Simulation summary

## monoclinic Li3AgMoO5 (space group Cc)
r2SCAN+rVV10 results
enthalpy of formation: -1.91 eV/atom

## cubic Laves phase LuAl2 (space group Fd-3m)
PBEsol results
volume: 18.8 Å³/atom

## CsSnBr2Cl (space group Pnma)
HSE06 results
calculated Eg: 3.55 eV
measured: CsSnBr2Cl (alloy, Pm-3m): band gap = 2.1 eV (diffuse reflectance)

## monoclinic RbCuZnI6 (space group P2)
r2SCAN+rVV10 with independent particles and HSE06's gap results
independent-particle electronic dielectric constant: 6.51
maximum theoretical power conversion efficiency (PCE) of a solar absorber layer 500 nm thick: 27.6 %